Calculated properties

According to r2SCAN+rVV10, ordered SrSe0.25S0.75 in C2/m, no. 12 has a static dielectric constant for point-charge screening of 10.2.
At the DFT-r2SCAN level, CsTlO2 in R-3m shows an electronic part of the relative permittivity (εel) of 5.12, an ionic dielectric constant of 11.3, a refractive index of 2.26, a birefringence δ of 0.268, a sub-gap reflectivity R of 0.150 and a clamped-ion polarisability of 10.1 Å³ per formula unit.
According to DFT-r2SCAN, Ni6Pt in C2/m, no. 12 has a site-resolved magnetic moment (Pt) of 0.31 μ_B.
According to r2SCAN+rVV10, C9H4ClErN2O8 in P-1 (remark: 4f levels left out) has an E above hull of 513 meV atom⁻¹ and a calculated density of 2.82 g/cm^3.
According to DFT-r2SCAN, Na2ZnSi3O8 in P21 (remark: signs depend on the cell's orientation) has a Pockels coefficient r63 of 0.10 pm/V and a Pockels coefficient r43 of -0.06 pm/V.
At the AM05 level, Pt9Al2Sn in P-3m1 shows a mean density of states in a window of roughly ±0.4 eV centred on EF of 0.515 states/eV per atom.
According to r2SCAN+rVV10, Y6Sb2PTe3 in C2/m, no. 12 has a mean atomic volume of 28.2 Å3/atom.
According to DFT-r2SCAN, Rb2K(CO3)2 in C2/m, no. 12 has a bare plasma frequency ωpl of 0.52 eV, a vF,rms of 0.43 ×10⁵ m/s, a ρλ of 83.6 ×10⁻¹⁶ Ω m², a smallest intraband plasma frequency of 0.15 eV, a plasma frequency along the direction where it is highest of 0.72 eV and a best-axis ρλ of 44.7 ×10⁻¹⁶ Ω m².
At the DFT-r2SCAN level, ZnO in P6_3mc, no. 186 (remark: signs depend on the cell's orientation) shows a clamped-ion electro-optic coefficient r33 of 4.83 pm/V, a clamped-ion electro-optic coefficient r13 of -2.14 pm/V and a clamped-ion electro-optic coefficient r51 of -2.13 pm/V.
Experiment gives Ca5Pb9MnSi9O33 (P-6) a refractive index of 1.91 (ganomalite, at 589 nm, in the basal plane) and a refractive index of 1.945 (ganomalite, at 589 nm, along c). At the r2SCAN+U shifted to the HSE06 gap level, Ca5Pb9MnSi9O33 in P-6, no. 174 shows a n⊥c (λ = 589 nm) of 1.92 and a refractive index at 589 nm for light polarized along c of 1.93.
According to r2SCAN with HSE06 band edges, Zr on La's site in La6MoO12 in R-3 (remark: further charges may be stable) has a 0–0 transition energy for hole capture starting from charge state 0 of 2.70 eV, a relaxation energy for hole capture in charge state 0 of 0.92 eV, a mean phonon energy of the q → q + 1 hole-capture transition with q = 0 of 65 meV, a HR factor S, lower limit (h⁺ capture, charge state 0) of 14.1, a crossing-point barrier for nonradiative multiphonon hole capture by the center in charge state 0 of 0.87 eV and a luminescence peak if a centre of charge 0 captures a hole radiatively of 1.78 eV.
According to HSE06 + spin-orbit coupling, hole transport in chalcopyrite-type LiPN2 has a maximum PF/τ at 300 K of 20 ×10¹⁰ W/(m K² s), a maximum PF/τ at 600 K of 55 ×10¹⁰ W/(m K² s) and a maximum PF/τ at 900 K of 73 ×10¹⁰ W/(m K² s).
According to DFT-HSE06, PbCd3(CO3)4 in R32, no. 155 has a theoretical smallest valence-to-conduction band separation at the same k-point of 5.63 eV, a bandgap calculated with spin–orbit coupling (SOC) of 4.90 eV and a theoretical min. direct gap (incl. SOC) of 4.92 eV.
At the DFT-r2SCAN level, PbBiCu4FeS6 in Pmc21 shows an antiferromagnetic-to-paramagnetic transition temperature of 231 K, a T_MFA of 701 K, a Curie-Weiss temperature θCW of -676 K, a bandwidth of spin-wave excitations of 83 meV, a spin-wave velocity vsw (maximum) of 47 km/s and a lowest spin-wave speed c_min of 4.8 km/s.
According to r2SCAN+rVV10, CoCu in P-3m1 (at 10 GPa) has a mean density of states in a window of roughly ±0.2 eV centred on EF of 0.575 states/eV per atom, a DOS spin polarization near EF of -54.34 % and a largest on-site spin moment of 1.828 μ_B.
According to r2SCAN+U, RbCrF6 in R-3, no. 148 has a formation energy per atom of -2.62 eV/atom.
At the DFT-r2SCAN level, TaMo3B2C2 in Amm2, no. 38 shows an avg. Bader charge (Ta) of 1.91 e, an avg. Bader charge (Mo) of 1.00 e, an avg. Bader charge (B) of -0.76 e and an avg. Bader charge (C) of -1.70 e.
At the r2SCAN+rVV10 level, ML WS2 supported on ZrN(100) shows an energy per unit area to separate the interface into unrelaxed slabs of 1.03 J/m², a vertical separation dz at the interface of 2.90 Å, a contact work function of 2.19 eV and a vacuum-level shift ΔE_vac upon sheet adsorption of 1.90 eV.
At the r2SCAN + spin-orbit coupling level, AgMn2InTe4 in I-42m, no. 121 shows a magnetic anisotropy energy density of -0.12 MJ/m³.
According to DFT-r2SCAN, Mg8Zn2Ga3 in Cmmm, no. 65 has a resistivity–mean free path product along the worst axis of 19.5 ×10⁻¹⁶ Ω m².
According to DFT-r2SCAN, Eu5Si3O12F in P-1, no. 2 has a magnetisation μ0M of 1.33 T and a spin polarization ratio at the Fermi level of 100 %.
At the r2SCAN+rVV10 level, ML SnS2 supported on Cd(10-10) shows a vacuum-level shift ΔE_vac upon sheet adsorption of 0.956 eV.
According to r2SCAN with HSE06 band edges, an O(i) center in orthorhombic perovskite LaTmO3 (in the growth that favours it most) has a ΔHf (EF = E_VBM + Eg/2) of -0.19 eV.
According to DFT-r2SCAN, LaNiIn in P-62m, no. 189 has a formation energy per atom of -0.50 eV/atom.
When AgInS2 (I-42d) is measured, the volume is 24.16 Å³/atom (diffraction). At the r2SCAN+rVV10 level, chalcopyrite AgInS2 in I-42d shows a mean atomic volume of 24.2 Å3/atom.
At the DFT-r2SCAN level, CaTa2O6 in C2/m shows a frequency of the strongest IR mode of 559 cm^-1, an integrated intensity of the strongest infrared absorption band of 2355 km/mol, a total infrared intensity of 8886 km/mol and a highest polar LO phonon frequency of 890 cm^-1.
According to r2SCAN + spin-orbit coupling, HfFeIrSn in F-43m, no. 216 has a magnetic anisotropy energy density of -1.73 MJ/m³ and a magneto-crystalline anisotropy energy E_MCA of -0.71 meV per magnetic atom.
At the r2SCAN, against HSE06's band edges level, a Se(i) center in SiB3 in Imma, no. 74 shows a position of the defect's donor level below E_CBM of 1.13 eV and an ionisation energy of the defect's deepest level with respect to the closer band edge of 1.05 eV.
At the r2SCAN with HSE06 band edges level, Ba on Rb's site in Rb2Na3ReO6 in C2/m (remark: further charges may be stable) shows a photoluminescence linewidth at 300 K for recombination of a valence-band hole with the defect in charge state 0 of 0.62 eV.
According to r2SCAN+rVV10, Bi2Nb3Te5 in P1, no. 1 has an elastic shear modulus of 16 GPa and a tensile modulus of 41 GPa.
According to PET-OMAD-S (machine-learned potential), Hf3Al2B4 in R32, no. 155 (-1.6% uniaxial strain along [1-100]) has a lowest optical-branch frequency at the BZ center (negative for an imaginary mode) of 107.6 cm^-1.
According to DFT-r2SCAN, ordered Hf0.5Ti0.5Rh in P4/mmm, no. 123 has a K0 of 194 GPa.